DFT (r2SCAN) run on Ho5Tl3 in P63/mcm finished: percent change in lattice parameter a per 1% change in volume = 0.26, percent c-axis strain at 1% volumetric strain = 0.48
DFT (r2SCAN) run on Pb₅Ge₃O₁₁ in #143 finished: lattice parameter a = 10.283 angstrom, unit-cell parameter c = 10.727 angstrom; vs experiment: a = 10.229, c = 10.663 Å (298 K, diffraction)
r2SCAN+rVV10 run on SrAu₂S₂ in #141 (remark: without LO-TO splitting) finished: ω_max(Γ) = 369 cm⁻¹
r2SCAN+U run on TiVF₆ in #148 finished: principal EFG component Vzz at the Ti site = -0.47 ×10²¹ V/m², electric field gradient asymmetry η at the titanium nucleus = 0.00, magnitude of e²qQ/h at the Ti site = 2.79 MHz, highest pure quadrupole resonance frequency of titanium = 0.598 MHz, principal EFG component Vzz at the V site = 0.149 ×10²¹ V/m², electric field gradient asymmetry η at the vanadium nucleus = 0.00
hybrid DFT (HSE06) run on hexagonal Y2O2S in P-3m1, interstitial Y finished: E(2+/3+) - E_VBM = 2.49 eV, E_CBM - E(2+/3+) = 1.65 eV, E(1+/2+) - E_VBM = 2.81 eV, E_CBM - E(1+/2+) = 1.33 eV, E(0/1+) - E_VBM = 3.83 eV, E_CBM - E(0/1+) = 0.31 eV
r2SCAN+U run on Sr₃Ca₅Mn₈O₂₄ in #123 finished: VB1–VB2 splitting in the spin channel of the VBM = 0.00 eV
r2SCAN+rVV10 run on Al₂SnCl₈ in #15 finished: bulk elastic modulus = 12 GPa
r2SCAN+rVV10 run on rock-salt TmN(100) deposited on trirutile MgSb₂O₆(100) finished: ideal work of separation (W_sep) = 1.31 J m-2, smallest cross-interface atomic separation = 2.15 angstrom, dipole-induced potential shift at the interface = -3.80 eV